Ag1 F8 Na2 Rb1 (P-1, No. 2) by DFT-r2SCAN -> magnetic moment 0.00 μB per atom
CoNi4 (C2/m) by DFT-r2SCAN -> magnetic moment 0.93 μB per atom
Ba1 O3 W1 (Pm-3m, No. 221) by r2SCAN+rVV10 -> magnetic moment 0.00 μB per atom
double perovskite barium magnesium rhenium oxide by DFT-r2SCAN -> magnetic moment 0.10 μB per atom; vs experiment: saturation moment per atom = 0.0307 μB (2 K, magnetometry at 7 T along the easy [110] axis)
Fe1 Pb1 Sn1 (Ima2, No. 46) by v2-sregTM -> magnetic moment 0.65 μB per atom
Ga2 Mn1 Ni3 (P-3m1, No. 164), (0001) biaxial strain, ε∥ = +1.5%, ε⊥ = 0 by DFT (LDA) -> magnetic moment 0.66 μB per atom
Ag1 Ru1 V2 (I-4m2, No. 119) by DFT-r2SCAN -> magnetic moment 0.00 μB per atom
CoFe3In3HfO12 (P63mc) by r2SCAN+U (remark: the magnetic order is undecided) -> magnetic moment 0.00 μB per atom
Mg1 Mn7 S4 Se4 (P3m1, No. 156) by DFT-PBEsol (remark: not the ground state) -> magnetic moment 2.17 μB per atom
NiAs-type magnesium telluride (P63/mmc, No. 194) by DFT-r2SCAN -> magnetic moment 0.00 μB per atom
Co4 Ni1 (I4/m, No. 87), (110) slab, 3.9 Å thick by vdW-DF-C09 -> magnetic moment 1.58 μB per atom
Ti2RhCu3 (Fddd) by DFT-r2SCAN -> magnetic moment 0.14 μB per atom
bcc lanthanum metal by DFT-r2SCAN -> magnetic moment 0.56 μB per atom
Cl5 Rb1 Tl2 V1 (Immm, No. 71) by r2SCAN+U+rVV10 -> magnetic moment 0.00 μB per atom
In3 Sb1 Se6 (C2/m, No. 12) by r2SCAN+rVV10 -> magnetic moment 0.00 μB per atom
Ga1 Si1 Ti1 (Cmcm, No. 63) by DFT-r2SCAN -> magnetic moment 0.00 μB per atom
B4 Co4 Gd1 Zr1 (P4/mmm, No. 123) by DFT-r2SCAN -> magnetic moment 0.00 μB per atom
O12 Pa3 Rb2 U1 (R-3m, No. 166) by DFT-r2SCAN -> magnetic moment 0.04 μB per atom
O10 Sc1 Si2 Sr2 Ta1 (P-1, No. 2) by DFT-HSE06 -> magnetic moment 0.00 μB per atom
BaCo2Ge (P63/mmc), at 3 GPa by DFT-HSE06 (remark: doubtful) -> magnetic moment 0.91 μB per atom
Rb2LiMoF6 (Fm-3m) by MS0 -> magnetic moment 0.30 μB per atom
GdPdBi (F-43m) by r2SCAN0 (remark: in its own antiferromagnetic order) -> magnetic moment 0.00 μB per atom
Ni3 O4 Zn1 (Pm-3m, No. 221) by r2SCAN+U -> magnetic moment 0.00 μB per atom
As4 Cr1 Fe3 (Pm, No. 6) by DFT-r2SCAN -> magnetic moment 0.00 μB per atom
wurtzite aluminium arsenide by r2SCAN+rVV10 -> magnetic moment 0.00 μB per atom
Ag6 F36 Mn5 Po1 (P1, No. 1) by r2SCAN+U (remark: the magnetic order is undecided) -> magnetic moment 0.23 μB per atom
Ni1 O4 Sb1 (I41md, No. 109) by r2SCAN+U -> magnetic moment 0.17 μB per atom
Ge4 In1 Pt1 Y4 (C2/m, No. 12) by DFT-r2SCAN -> magnetic moment 0.04 μB per atom
Ni2InF8 (C2/m) by r2SCAN+rVV10 (remark: not the ground state) -> magnetic moment 0.45 μB per atom
Bi1 Fe1 O6 Sr2 (P21/c, No. 14) by r2SCAN+U -> magnetic moment 0.00 μB per atom
TiAl3-type VPt3, +2.4% biaxial strain parallel to (001) by MS-PBEl -> magnetic moment 0.24 μB per atom; vs experiment: unstrained VPt3 (I4/mmm): saturation moment per atom = 0.025 μB (4.2 K, high-field magnetization to 150 kOe)
Pd1 Rh5 V6 (Pm, No. 6) by DFT-r2SCAN -> magnetic moment 0.02 μB per atom